compound, symmetry, system, theory, remark, result, experiment
hexagonal Li3Sb, P63/mmc, -, DFT-PBEsol, -, average linear thermal expansion coefficient at room temperature 17.91 10⁻⁶/K; CTE perpendicular to c at room temperature 20.96 10⁻⁶/K; linear thermal expansion coefficient parallel to the c axis at room temperature 11.80 10⁻⁶/K; average Grüneisen parameter at room temperature 0.844; constant-pressure heat capacity at room temperature 89.04 J/(mol K); absolute entropy at 298.15 K 111.08 J/(mol K), -
cubic BN, F-43m, -, PET-OMAD-S (machine-learned potential), -, average linear thermal expansion coefficient at room temperature 1.779 10⁻⁶/K; average Grüneisen parameter at room temperature 0.805; constant-pressure heat capacity at room temperature 17.068 J/(mol K); absolute entropy at 298.15 K 7.202 J/(mol K), "linear thermal expansion coefficient = 3.5 10⁻⁶/K (cubic), heat capacity = 15 J/(mol K) (zinc blende, 300 K, approximate); BN (phase not stated): standard entropy = 14.81 J/(mol K) (298.15 K)"
Sc3Rh2Au, P-3m1, -, DFT-PBEsol, -, average linear thermal expansion coefficient at room temperature 11.05 10⁻⁶/K; average Grüneisen parameter at room temperature 1.960; constant-pressure heat capacity at room temperature 147.72 J/(mol K); absolute entropy at 298.15 K 228.06 J/(mol K), -
rock salt ZrN, Fm-3m, at 5 GPa, DFT-PBEsol, -, average linear thermal expansion coefficient at room temperature 5.567 10⁻⁶/K; average Grüneisen parameter at room temperature 1.737; constant-pressure heat capacity at room temperature 39.50 J/(mol K); absolute entropy at 298.15 K 36.70 J/(mol K), "ZrN (Fm-3m) at ambient pressure: linear thermal expansion coefficient = 7.24 10⁻⁶/K (293 to 1373 K, porosity 4.4%), standard entropy = 9.29 cal/(mol K) (S(298.15 K) - S(0 K)); ZrN (cubic, Fm-3m) at ambient pressure: heat capacity = 42 J/(mol K)"
NaCl-type LaAs, -, -, DFT-PBEsol, -, average linear thermal expansion coefficient at room temperature 9.714 10⁻⁶/K; average Grüneisen parameter at room temperature 1.480; constant-pressure heat capacity at room temperature 48.92 J/(mol K); absolute entropy at 298.15 K 77.62 J/(mol K), -
TaAl2B6, R-3m, -, DFT-PBEsol, -, average linear thermal expansion coefficient at room temperature 8.054 10⁻⁶/K; average Grüneisen parameter at room temperature 1.762; constant-pressure heat capacity at room temperature 145.71 J/(mol K); absolute entropy at 298.15 K 120.78 J/(mol K), -
cubic KH, Fm-3m, -, DFT-PBEsol, doubtful, average linear thermal expansion coefficient at room temperature 36.33 10⁻⁶/K; average Grüneisen parameter at room temperature 1.135; constant-pressure heat capacity at room temperature 39.18 J/(mol K); absolute entropy at 298.15 K 50.46 J/(mol K), "linear thermal expansion coefficient = 31.9 10⁻⁶/K (295 to 543 K, in situ synchrotron powder XRD), heat capacity = 37.91 J/(mol K)"
rock-salt BaSe, Fm-3m, -, DFT (LDA), -, average linear thermal expansion coefficient at room temperature 12.68 10⁻⁶/K; average Grüneisen parameter at room temperature 1.424; constant-pressure heat capacity at room temperature 49.66 J/(mol K); absolute entropy at 298.15 K 89.60 J/(mol K), "standard entropy = 90.8 J/(mol K) (B1, 298.15 K)"
D022 Al₃Ta, -, -, PET-OMAD-S (machine-learned potential), -, average linear thermal expansion coefficient at room temperature 13.31 10⁻⁶/K; average Grüneisen parameter at room temperature 2.111; constant-pressure heat capacity at room temperature 90.80 J/(mol K); absolute entropy at 298.15 K 100.40 J/(mol K), linear thermal expansion coefficient = 11.7 10⁻⁶/K
cubic diamond (C), -, at 12 GPa, DFT-PBE, -, average linear thermal expansion coefficient at room temperature 0.934 10⁻⁶/K; average Grüneisen parameter at room temperature 0.733; constant-pressure heat capacity at room temperature 6.095 J/(mol K); absolute entropy at 298.15 K 2.301 J/(mol K), "C (Fd-3m) at ambient pressure: standard entropy = 2.4 J/(mol K) (298.15 K, evaluated table of thermochemical data); C (diamond, Fd-3m) at ambient pressure: linear thermal expansion coefficient = 1 10⁻⁶/K (below 500 C), Grüneisen parameter = 1.1 (derived from expansion, compressibility and heat capacity), heat capacity = 6.1 J/(mol K) (298.15 K)"
face-centered cubic Pb, -, at 2 GPa, PET-OMAD-S (machine-learned potential), -, average linear thermal expansion coefficient at room temperature 26.89 10⁻⁶/K; average Grüneisen parameter at room temperature 2.764; constant-pressure heat capacity at room temperature 26.47 J/(mol K); absolute entropy at 298.15 K 62.02 J/(mol K), "Pb (Fm-3m) at ambient pressure: linear thermal expansion coefficient = 29.3 10⁻⁶/K (milled), heat capacity = 26 J/(mol K) (average value); Pb (close-packed, Fm-3m) at ambient pressure: Grüneisen parameter = 2.7; Pb (fcc, Fm-3m) at ambient pressure: standard entropy = 64.8 J/(mol K) (298 K)"
tetragonal AuAg, P4/mmm, -, DFT-PBEsol, -, average linear thermal expansion coefficient at room temperature 14.92 10⁻⁶/K; average Grüneisen parameter at room temperature 2.705; constant-pressure heat capacity at room temperature 50.86 J/(mol K); absolute entropy at 298.15 K 87.72 J/(mol K), "Au0.5Ag0.5 (alloy, Fm-3m): linear thermal expansion coefficient = 16.4 10⁻⁶/K (273 to 373 K, weighing in water at several temperatures)"
NaCl-type YS, -, at 1.5 GPa, PET-OMAD-S (machine-learned potential), -, average linear thermal expansion coefficient at room temperature 10.42 10⁻⁶/K; average Grüneisen parameter at room temperature 1.722; constant-pressure heat capacity at room temperature 46.10 J/(mol K); absolute entropy at 298.15 K 58.38 J/(mol K), -
cubic Al₄As₃P, P-43m, -, DFT-PBEsol, -, average linear thermal expansion coefficient at room temperature 3.678 10⁻⁶/K; average Grüneisen parameter at room temperature 0.517; constant-pressure heat capacity at room temperature 174.16 J/(mol K); absolute entropy at 298.15 K 208.32 J/(mol K); birefringence (ne − no) 0.000, -
cubic LiH, Fm-3m, -, DFT-PBEsol, doubtful, average linear thermal expansion coefficient at room temperature 27.73 10⁻⁶/K; average Grüneisen parameter at room temperature 1.089; constant-pressure heat capacity at room temperature 27.58 J/(mol K); absolute entropy at 298.15 K 18.198 J/(mol K), "linear thermal expansion coefficient = 35.2 10⁻⁶/K (NaCl type, 293 K, true coefficient, dilatometry), heat capacity = 27.96 J/(mol K) (298 K), standard entropy = 20.01 J/(mol K) (298 K)"
rock-salt RbCl, Fm-3m, -, DFT-PBE, -, average linear thermal expansion coefficient at room temperature 41.55 10⁻⁶/K; average Grüneisen parameter at room temperature 1.647; constant-pressure heat capacity at room temperature 52.14 J/(mol K); absolute entropy at 298.15 K 98.24 J/(mol K), "linear thermal expansion coefficient = 36 10⁻⁶/K (NaCl type), Grüneisen parameter = 1.439 (rock salt, 298 K), heat capacity = 51.6 J/(mol K) (rock salt, 298 K), standard entropy = 95.9 J/(mol K) (298.15 K, evaluated compilation)"
CsCl-type CsBr, Pm-3m, -, DFT (LDA), -, average linear thermal expansion coefficient at room temperature 37.02 10⁻⁶/K; average Grüneisen parameter at room temperature 2.044; constant-pressure heat capacity at room temperature 52.78 J/(mol K); absolute entropy at 298.15 K 108.24 J/(mol K), "linear thermal expansion coefficient = 46.1 10⁻⁶/K (CsCl structure, 300 K, X-ray), Grüneisen parameter = 2.031 (CsCl structure, 293 K), heat capacity = 51.8 J/(mol K) (298 K), standard entropy = 113.1 J/(mol K) (298 K)"
perovskite MgKF₃, Pm-3m, -, PET-OMAD-S (machine-learned potential), -, average linear thermal expansion coefficient at room temperature 18.64 10⁻⁶/K; average Grüneisen parameter at room temperature 1.430; constant-pressure heat capacity at room temperature 110.80 J/(mol K); absolute entropy at 298.15 K 125.35 J/(mol K), Grüneisen parameter = 1.6
zinc-blende GaSb, F-43m, -, DFT-PBEsol, -, average linear thermal expansion coefficient at room temperature 6.405 10⁻⁶/K; average Grüneisen parameter at room temperature 0.724; constant-pressure heat capacity at room temperature 47.78 J/(mol K); absolute entropy at 298.15 K 77.46 J/(mol K), "linear thermal expansion coefficient = 6.9 10⁻⁶/K (zincblende, 300 K), Grüneisen parameter = 0.75 (high-temperature value, thermal expansion), heat capacity = 48 J/(mol K), standard entropy = 18.18 cal/(mol K) (298.15 K)"
AlSb, F-43m, -, PET-OMAD-S (machine-learned potential), -, average linear thermal expansion coefficient at room temperature 2.590 10⁻⁶/K; average Grüneisen parameter at room temperature 0.299; constant-pressure heat capacity at room temperature 45.50 J/(mol K); absolute entropy at 298.15 K 65.04 J/(mol K), "linear thermal expansion coefficient = 3.7 10⁻⁶/K (zincblende, 300 K), Grüneisen parameter = 0.6 (high-temperature value, thermal expansion), heat capacity = 46.4 J/(mol K) (298 K), standard entropy = 15.53 cal/(mol K) (298 K)"
zinc blende ZnS, -, -, DFT-PBEsol, -, average linear thermal expansion coefficient at room temperature 6.717 10⁻⁶/K; average Grüneisen parameter at room temperature 0.825; constant-pressure heat capacity at room temperature 45.18 J/(mol K); absolute entropy at 298.15 K 58.56 J/(mol K), "linear thermal expansion coefficient = 6.3 10⁻⁶/K (273 K, multispectral grade), Grüneisen parameter = -0.14 (zincblende, low-temperature limit, from thermal expansion), heat capacity = 11 cal/(mol K) (sphalerite, 298 K), standard entropy = 57.7 J/(mol K) (cubic, 298 K)"
cubic perovskite ZnKF₃, -, -, DFT-PBEsol, -, average linear thermal expansion coefficient at room temperature 15.81 10⁻⁶/K; average Grüneisen parameter at room temperature 1.366; constant-pressure heat capacity at room temperature 115.15 J/(mol K); absolute entropy at 298.15 K 150.20 J/(mol K), "linear thermal expansion coefficient = 15 10⁻⁶/K (295 K, X-ray diffraction)"
rock salt NaH, -, at 12 GPa, DFT-PBEsol, -, average linear thermal expansion coefficient at room temperature 10.31 10⁻⁶/K; average Grüneisen parameter at room temperature 0.872; constant-pressure heat capacity at room temperature 28.58 J/(mol K); absolute entropy at 298.15 K 28.84 J/(mol K), "NaH (Fm-3m) at ambient pressure: linear thermal expansion coefficient = 64 10⁻⁶/K (295 K, quoted from Handbook of Physical Quantities), heat capacity = 36.39 J/(mol K) (298 K), standard entropy = 40.02 J/(mol K) (298 K)"
CsCl-type AlIr, -, -, DFT-PBEsol, -, average linear thermal expansion coefficient at room temperature 7.706 10⁻⁶/K; average Grüneisen parameter at room temperature 2.061; constant-pressure heat capacity at room temperature 45.48 J/(mol K); absolute entropy at 298.15 K 54.76 J/(mol K), -